DFT results

When rock-salt cesium fluoride (under biaxial strain of +2.25% in the (001) plane, other dimensions fixed) is calculated with r2SCAN+SOC, the calculated direct band gap is 6.136 eV.
We ran HSE06 on magnesium germanium nitride (R-3m) (+1% axial strain in the [1-100] direction) and found that its calculated direct band gap is 4.300 eV, its strain energy is 1.221 meV per atom and its uniaxial stress (+ tensile, − compressive) is 4.134 GPa. When MgGeN2 (Pna21) is measured, the band gap is 4.28 eV (film, optical transmittance).
When HgZn7S8 (P3m1) is calculated with HSE06, the calculated direct band gap is 2.054 eV.
We ran HSE06 on Sc4In2YN7 (R3m) and found that its calculated direct band gap is 2.465 eV.
We ran r2SCAN+D3(BJ)-ATM on Cs5AuI4 (I4/mmm) and found that its calculated direct band gap is 3.201 eV.
We ran HISS+SOC on CsKCdO2 (C2/m) and found that its calculated direct band gap is 2.741 eV.
We ran r2SCANh on RbK2LaCl6 (R3) (+4.5% uniaxial strain along [0001]) and found that its calculated direct band gap is 6.703 eV.
When copper(I) tetracyanoborate (P-43m) ((110) biaxial strain, ε = -2%) is calculated with HSE06, the calculated direct band gap is 4.904 eV, the strain energy is 2.145 meV per atom and the avg. in-plane stress (+ = tension) is -0.949 GPa.